Computed values

The neutral Y vacancy (V_{Y}) in NiHfY (space group P4/nmm, No. 129) (24-atom supercell) was studied in DFT (PBEsol), where its density of states within about 0.4 eV of the Fermi level equals 0.936 states/eV per atom.
The 193Ir Mössbauer resonance in Ir2Nb2Sr (space group I4/mmm, No. 139) was studied in r2SCAN meta-GGA, where its isomer shift against Ir metal (Ir) equals 2.84 mm/s.
Within N12-SX, KSnH (space group Ama2) is found to have a calculated smallest direct gap of 0.966 eV.
Ga3Ag4 (space group R-3, No. 148) was studied in r2SCAN meta-GGA, where its colour CIELAB (L*) equals 90, its colour CIELAB (a*) equals 1, its colour CIELAB (b*) equals 1 and its colour CIELAB (C*) equals 1.
Within DFT (PBEsol), Bi2PdSrO6 (space group R3, No. 146) (remark: doubtful: two programs disagree under PBEsol) is found to have a hole mass (harmonic mean over directions) of 3.264 m_e.
Within r2SCAN meta-GGA, Cr at infinite dilution in hexagonal WN (space group P-6m2, No. 187) (remark: it replaces W) is found to have a heat of solution at saturation of -1.00 eV, a change of volume of -1.6 Å³ per solute atom and a solute moment of 2.8 μB.
Within r2SCAN+rVV10 with HSE06 band edges, Ca3BiN (110) [Pm-3m] grown on K2Te (110) [Fm-3m] is found to have a valence offset (film less substrate) of 2.77 eV and a conduction offset (film less substrate) of 0.70 eV.
AlYB4 (space group Cmmm, No. 65) was studied in r2SCAN meta-GGA, where its mean Bader charge (Y) equals 1.71 e, its mean Bader charge (Al) equals 2.17 e and its mean Bader charge (B) equals -0.97 e.
Ga2ZnAgSr (space group I-4m2, No. 119) was studied in DFT (PBEsol), where its resistivity times mean free path, ρλ (in the basal plane) equals 12.00 10⁻¹⁶ Ω m², its resistivity times mean free path, ρλ (along c) equals 11.25 10⁻¹⁶ Ω m², its Poisson's ratio (Hill average) equals 0.312, its longitudinal speed of sound in a polycrystal equals 3.880 km/s, its transverse speed of sound in a polycrystal equals 2.028 km/s and its elastic Debye temperature equals 246.9 K.
amorphous Al68Ba32 oxide was studied in r2SCAN+rVV10 (remark: a learned potential made the glass), where its mean Born charge (Al) equals 2.53 e, its mean Born charge (Ba) equals 2.61 e and its mean Born charge (O) equals -1.91 e.
FeMn2Ge3 (space group Cmmm, No. 65) was studied in r2SCAN meta-GGA, where its nearest neighbours (Fe–Ge) equals 2.49 Å, its nearest neighbours (Mn–Fe) equals 2.50 Å and its nearest neighbours (Mn–Ge) equals 2.50 Å.
Within r2SCAN+D3(BJ), TiVIr6 (space group P-6m2) (at 20 GPa) is found to have a volume of 13.2 Å³/atom.
Within r2SCAN meta-GGA, Zn4Ag3Mg (space group Immm, No. 71) is found to have a reflectance (450 nm) of 75 %, a reflectance (550 nm) of 72 %, a reflectance (633 nm) of 77 % and a reflectance (650 nm) of 78 %.
AgMgSrSi2 (space group I-4m2, No. 119) was studied in r2SCAN meta-GGA, where its mean interband ε2 from 800 to 2500 nm equals 7.2.
Within r2SCAN meta-GGA, the 121Sb Mössbauer resonance in NiLaSb (space group P63/mmc, No. 194) is found to have an isomer shift against InSb (Sb) of 2.18 mm/s, a quadrupole coupling (Sb) of 1.96 mm/s, a field gradient Vzz (Sb) of -4.48 ×10²¹ V/m² and a field gradient's asymmetry (Sb) of 0.00.
Within r2SCAN meta-GGA, In2Ag2MgSr (space group P-3m1, No. 164) is found to have a formation energy of -0.32 eV/atom.
ordered AgAlS0.5Te1.5 (space group P1, No. 1) (ordered P1 structure with 42% unlike-atom pairs) was studied in r2SCAN meta-GGA, where its formation energy equals -0.53 eV/atom.
Within r2SCAN meta-GGA, ZnErAsO (space group P4/nmm, No. 129) is found to have a rms displacement at 298 K (O, c) of 0.091 Å and a rms displacement at 298 K (O, perpendicular to c) of 0.074 Å.
ordered CaAs1.75P0.25 (space group Cm, No. 8) was studied in MACE-MPA-0 (machine-learned potential), where its formation energy equals -0.73 eV/atom.
K3GaAs2 (space group Ibam) was studied in HSE06+D3, where its calculated least direct gap equals 1.50 eV, its calculated band gap with spin-orbit coupling equals 1.48 eV, its density equals 3.21 g/cm³ and its energy above competing phases equals 6 meV/atom.
Within r2SCAN+rVV10, MnGeS3 (space group P21/c) (at 300 K) is found to have a lattice thermal conductivity (a) of 0.82 W/(m K), a lattice thermal conductivity (b) of 0.98 W/(m K) and a lattice thermal conductivity (c) of 3.9 W/(m K).
Within r2SCAN meta-GGA, Cu2PdSc3 (space group P-3m1, No. 164) (remark: metallic, and in good metals electrons carry most of the heat) is found to have a bulk over shear modulus of 2.57, a longitudinal sound speed of 5.18 km/s, a transverse sound speed of 2.62 km/s, a mean sound speed of 2.94 km/s, a Debye temperature of 338 K and a minimum lattice thermal conductivity of 0.87 W/(m K).
Within r2SCAN+rVV10, BiAs (space group R3m, No. 160) is found to have a mean Bader charge (Bi) of 0.62 e and a mean Bader charge (As) of -0.62 e.
I-42d CdSnP2(101) on I-42d CdSnAs2(101), fit 3 was studied in r2SCAN+rVV10, where its work of separation equals 1.46 J/m², its shortest distance across equals 2.54 Å and its interface dipole equals 0.11 eV.
Within r2SCAN meta-GGA, SrLaCuSi3 (space group Fmmm) is found to have a quadrupole coupling size (La) of 8.10 MHz, a highest NQR line (La) of 1.73 MHz, a field gradient Vzz (Cu) of 4.88 ×10²¹ V/m², a field gradient's asymmetry (Cu) of 0.04, a quadrupole coupling size (Cu) of 26.0 MHz and a highest NQR line (Cu) of 13.0 MHz.
Within PET-OMAD-S (machine-learned potential), Cu4Cd (space group I4/m, No. 87) is found to have a lowest optical phonon at the zone centre (negative if imaginary) of 118.9 cm⁻¹.
Within HSE06 hybrid DFT, the Ti vacancy (V_{Ti}) in SnTiBa2O6 (space group Fm-3m, No. 225) is found to have a transition level above valence band (+1/0) of 1.17 eV, a transition level below conduction band (+1/0) of 3.31 eV, a transition level above valence band (0/-4) of 1.47 eV and a transition level below conduction band (0/-4) of 3.01 eV.
Within r2SCAN meta-GGA, Zn7V3O19SH3 (space group P63mc, No. 186) is found to have a switching barrier upper bound of 349 meV/atom and a non-polar reference's energy above the crystal of 349 meV/atom.
Within r2SCAN+rVV10, SnBa4P4 (space group P42/nmc, No. 137) (at T = 600 K) is found to have a frequency below which heat is carried (50%) of 28 cm-1 and a frequency below which heat is carried (90%) of 67 cm-1.
Cd2CaP2 (space group P-3m1, No. 164) was studied in a fit to the RPA's screening (on r2SCAN's bands), where its inverse range of the screening equals 1.26 Å⁻¹.
wurtzite MgTe was studied in optB88-vdW, where its volume equals 34.1 Å³/atom. In experiments on MgTe (P63mc), the volume is 32.42 Å³/atom (diffraction).
Within r2SCAN meta-GGA, AgKCsSb (space group P21/m, No. 11) (remark: without LO-TO splitting) is found to have a highest zone-center phonon of 190 cm-1.